- C5H11O2N (P21/c, Z = 4, 100 K, diffraction): cell volume (lab-measured) 667.9 Å³, or 8.79 Å³ per atom
- Al2Cu (θ', I4/mmm, Z = 2): cell volume (lab-measured) 94.67 Å³, or 15.78 Å³ per atom
- NiPtSi (alloy, P-62m, Z = 3, powder XRD): cell volume (lab-measured) 114.7 Å³, or 12.74 Å³ per atom
- ZrNi (Cmcm, Z = 4, diffraction): cell volume (lab-measured) 133.2 Å³, or 16.65 Å³ per atom
- La6P17Pd6 (I-43m, 58 atoms per cell, diffraction): cell volume (lab-measured) 1128 Å³, or 19.46 Å³ per atom
- Eu(NH2)2 (tetragonal, I41/amd, 28 atoms per cell): cell volume (lab-measured) 322.6 Å³, or 11.52 Å³ per atom